First-principles data

| crystal | space group | measured | theory | bulk modulus B0 [GPa] |
|---|---|---|---|---|
| tetragonal NiBiIn4 | P4/mmm | - | BEEF-vdW | 42 |
| hexagonal Gd3CuSnS7 | P63 | - | DFT-r2SCAN | 62 |
| tetragonal Ta4Nb3V | P4/mmm | - | DFT-r2SCAN | 180 |
| Y2Ge2O7 | P43212 | - | DFT-r2SCAN | 147 |
| BaSrPb2Se4 | P2/m | - | SOGGA | 49 |
| bct elemental tin | I4/mmm | bulk modulus = 56.65 GPa (body-centered tetragonal, high-pressure phase, extrapolated to zero pressure, diamond anvil XRD) | DFT-PBEsol | 55 |
| rhombohedral Hf9N8Te8 | R-3m | - | DFT-r2SCAN | 90 |
| tetragonal Ta3Ga2 | P4/mbm | - | DFT-r2SCAN | 201 |
| zincochromite (zinc chromite) | - | bulk modulus = 183.1 GPa (spinel) | DFT-PBEsol | 196 |
| orthorhombic IrPd | Pmmn | - | DFT-r2SCAN | 267 |
| tetragonal YAlO2S | P4mm | - | MACE-MPA-0 (machine-learned potential) | 125 |
| orthorhombic WNb2Mo3 | Amm2 | - | PET-MAD-S 1.6 (machine-learned potential) | 163 |
| tetragonal AgBiOSe | P4/nmm | - | r2SCAN+rVV10 | 86 |
| rhombohedral dimanganese trioxide | R-3 | Mn2O3 (phase not stated): bulk modulus = 169.1 GPa | r2SCAN+U | 194 |
| monoclinic HgCd2Se3 | Cc | - | r2SCAN+rVV10 | 54 |
| tetragonal Sc5SnSe4 | I4/m | - | DFT-r2SCAN | 80 |
| tetragonal Ni47Ge16Si | I4/mmm | - | DFT-r2SCAN | 213 |
| V3Co20B6 | Fm-3m | - | DFT-r2SCAN | 240 |
| monoclinic In2GaAsBi2 | Cm | - | DFT-PBEsol | 53 |
| hexagonal NbMoSi | P-62m | - | DFT-HSE06 | 241 |
| tetragonal Ir4Zn2InSn | P4/mmm | - | DFT-r2SCAN | 218 |
| rhombohedral Cs4CdNi3F12 | R-3m | - | r2SCAN+U | 54 |
| monoclinic RbVF4·2H2O | C2/c | - | r2SCAN+U | 25 |
| tetragonal C3A | I4/mmm | - | DFT-r2SCAN | 150 |
| rhombohedral K3Tl3PtO8 | R-3m | - | DFT-r2SCAN | 80 |
| C4H18B12 | C2/c | - | r2SCAN+rVV10 | 9 |
| cubic CaLaZnGe | F-43m | - | DFT-r2SCAN | 52 |
| orthorhombic YNiRh | Imma | - | DFT-r2SCAN | 148 |
| tetragonal Sc4TiAs5 | I4/m | - | DFT-r2SCAN | 98 |
| CsScTe2 | C2/c | - | PET-OMAD-S (machine-learned potential) | 10 |
| rhombohedral CaLa2GeO6 | R-3 | - | MACE-MPA-0 (machine-learned potential) | 113 |
| Fe2SiO4 | Pnma | bulk modulus = 137.33 GPa (fayalite, 298 K, isothermal) | r2SCAN+U | 138 |